compound & symmetry & system & method & remark & result & experiment \\
\hline
tetragonal InTe & - & - & HISS & - & calculated minimum vertical band gap 0.476 eV; median optical excitation energy 3.494 eV & band gap = 0.4 eV (tetragonal TlSe-type, 77 K, scanning tunnelling spectroscopy) \\
ScTaCr4 & No. 216 & - & DFT-r2SCAN & metallic, and in good metals electrons carry most of the heat & K/G 2.68; longitudinal speed of sound 6.05 km/s; S-wave velocity V_S 3.02 km/s; Debye sound velocity v_D 3.39 km/s; Debye temperature T_D 418 K; lower limit of lattice thermal conductivity 1.2 W/mK & - \\
Ba5Sb2OSe & P4/mmm & - & r2SCAN+rVV10 & - & E_above_hull 51 meV atom⁻¹; cohesive energy per atom 4.37 eV atom⁻¹; ρ_calc 5.15 g cm⁻³; spin-orbit-corrected formation energy per atom -1.893 eV atom⁻¹ & - \\
Rb3Mn2Br2Cl5 & No. 139 & - & r2SCAN+U+rVV10 shifted to the HSE06 gap & - & RI at 589 nm (polarization ⊥ c) 1.76; refractive index n_c at 589 nm 1.77 & - \\
HfMoP & No. 189 & - & PBEsol+SOC & - & critical temperature T_c (Coulomb pseudopotential μ* = 0.10) 0.00 K; critical temperature T_c (Coulomb pseudopotential μ* = 0.16) 0.00 K & - \\
Au3Zn2Al & No. 65 & - & DFT-r2SCAN & - & minimum Au–Al interatomic distance 2.69 angstrom; minimum Au–Zn interatomic distance 2.74 angstrom & - \\
L21 CeAu2In & - & - & DFT-r2SCAN & - & formation energy from the elements -0.73 eV atom⁻¹ & - \\
rock-salt LaP & No. 225 & - & r2SCAN+rVV10 & - & phonon band center 164 1/cm; Debye temperature Θ_D based on the mean phonon frequency ⟨ω⟩ 315 K; widest phononic band gap 0 1/cm; zero-point vibrational energy (ZPVE) 30.5 meV atom⁻¹; specific heat at constant volume at 298 K 0.277 J g⁻¹ K⁻¹ & - \\
La2Rh3Si5 & No. 72 & - & DFT-r2SCAN & - & 5d orbital population per La atom (occupied states) 2.3; La 5d-band center vs. E_F (occupied states) -2.89 eV; 4f orbital population per La atom (occupied states) 0.2; La 4f-band center vs. E_F (occupied states) -2.11 eV; 4d orbital population per Rh atom (occupied states) 8.3; Rh 4d-band center vs. E_F (occupied states) -3.11 eV & - \\
VCuSb & No. 129 & - & DFT-r2SCAN & - & minimum V–Cu interatomic distance 2.69 angstrom; minimum Cu–Sb interatomic distance 2.70 angstrom & - \\
monoclinic ZrO2 & No. 14 & complex formed by H in an interstitial position and Sr substituting for Zr & DFT-r2SCAN & - & binding energy E_b (energy cost of separating the pair) for (Sr(Zr)–H(i))^1- from Sr(Zr)^2- + H(i)^1+ 0.67 eV; binding energy E_b (energy cost of separating the pair) for (Sr(Zr)–H(i))^3- from Sr(Zr)^2- + H(i)^1- -0.02 eV & - \\
AuAg2Sn3 & No. 194 & - & DFT-HSE06 & doubtful: it includes the strain energy of another functional's geometry & formation energy from the elements -0.01 eV atom⁻¹ & - \\
Cs3CoBr5 & No. 140 & - & r2SCAN+U+rVV10 & - & first moment of the normalized cesium partial phonon density of states 55 1/cm; first moment of the normalized cobalt partial phonon density of states 181 1/cm; first moment of the normalized bromine partial phonon density of states 85 1/cm & - \\
CaRh2O4 & No. 227 & - & r2SCAN shifted to the HSE06 gap & - & threshold energy for direct absorption of 10 per micrometer 3.58 eV; coefficient of direct absorption for 589 nm light 0.00 per μm; ideal solar conversion efficiency of a 0.5 micron thick PV cell without phonon-assisted absorption 1.6 % & - \\
Sr2RhO5 & No. 62 & - & DFT-r2SCAN & - & bulk modulus K 98 GPa & - \\
MnGe2Se4 & No. 12 & - & r2SCAN+rVV10 & - & site magnetic moment (max.) 4.32 μB; volume magnetization μ_0M 0.00 T; energy by which FM order is favored over the best competing order -38 meV per magnetic atom & - \\
V5Cr & No. 65 & - & r2SCAN-L & - & average DOS within approximately ±0.4 eV of the Fermi level 1.443 states/eV per atom & - \\
Pt2AuZn & No. 123 & - & DFT-r2SCAN & - & formation energy from the elements -0.28 eV atom⁻¹ & - \\
HfCr2Al4 & No. 139 & - & DFT-r2SCAN & - & total magnetic moment per atom 0.00 μ_B/atom & - \\
La5Cu2Zn5 & No. 12 & - & DFT-r2SCAN & - & 3d orbital population per Zn atom (occupied states) 9.9; Zn 3d-band center vs. E_F (occupied states) -7.32 eV & - \\
PbBAsO5 & No. 144 & free carriers (electrons) & HSE06+SOC & - & S (300 K, doping 1e+18 cm⁻³) -582 μV K⁻¹; S (300 K, doping 1e+19 cm⁻³) -385 μV K⁻¹; S (300 K, doping 1e+20 cm⁻³) -195 μV K⁻¹; S (300 K, doping 1e+21 cm⁻³) -48 μV K⁻¹ & - \\
Sr5P8 & No. 12 & at 600 K & r2SCAN+rVV10 & - & phononic part of the thermal conductivity 1.5 W/mK; lattice thermal conductivity κ_pure of isotopically pure material 1.5 W/mK; κ_L at 100 nm grain size 1.2 W/mK; lattice thermal diffusivity α_L 0.96 mm²/s; constant-volume heat capacity 1.58 MJ/(m³ K); heat-capacity-weighted anharmonic linewidth-to-frequency ratio in percent 3.9 & - \\
Sr5Ga9 & R-3m & - & DFT-r2SCAN & - & formation energy from the elements -0.48 eV atom⁻¹ & - \\
RbKGeSe2S & No. 12 & - & r2SCAN+rVV10 & - & E_above_hull 2 meV atom⁻¹; cohesive energy per atom 3.43 eV atom⁻¹; ρ_calc 3.48 g cm⁻³ & - \\
amorphous Sn62Ga20Hf10Si8 oxide & - & - & r2SCAN with HSE06's shift & a learned potential made the glass & calculated Tauc gap 2.814 eV; refractive index n at λ = 633 nm 1.993 & - \\
orthorhombic LaYbO3 & No. 62 & - & DFT-r2SCAN & - & 5d orbital population per La atom (occupied states) 1.2; occupied La 5d band center relative to the valence band maximum -2.93 eV; 4f orbital population per La atom (occupied states) 0.2; occupied La 4f band center relative to the valence band maximum -2.12 eV; 5d orbital population per Yb atom (occupied states) 1.1; occupied Yb 5d band center relative to the valence band maximum -3.05 eV & - \\
FeIn(BO3)2 & No. 148 & at 300 K & r2SCAN+U & - & phononic part of the thermal conductivity 14 W/mK; lattice thermal conductivity κ_pure of isotopically pure material 14 W/mK; κ_L at 100 nm grain size 8.1 W/mK; lattice thermal diffusivity α_L 5.3 mm²/s; constant-volume heat capacity 2.68 MJ/(m³ K); heat-capacity-weighted anharmonic linewidth-to-frequency ratio in percent 1.1 & - \\
RbRh5S8 & No. 12 & - & DFT-r2SCAN & - & E_above_hull 0.0 meV atom⁻¹; cohesive energy per atom 4.39 eV atom⁻¹; ρ_calc 5.38 g cm⁻³ & - \\
CoNi2 & Pnma & - & r2SCAN+SOC & - & local orbital moment on Co for spin quantisation along the c axis 0.076 μB & - \\
Sr3ScRhO6 & R-3c & - & DFT-r2SCAN & - & electron polaron coupling constant α 6.34; hole Fröhlich coupling constant 3.64; hole polaron binding energy 211 meV; hole polaron effective mass 5.3 m0; mean energy of the longitudinal polar phonons 56 meV & - \\
Fe5O7F3 & No. 31 & - & r2SCAN+U & - & E_above_hull 101 meV atom⁻¹; ρ_calc 4.68 g cm⁻³ & - \\
LaNiAuSn2 & No. 129 & - & DFT-r2SCAN & - & mean La Bader volume 23.0 Å3; mean Ni Bader volume 16.9 Å3; mean Au Bader volume 24.4 Å3; mean Sn Bader volume 22.8 Å3 & - \\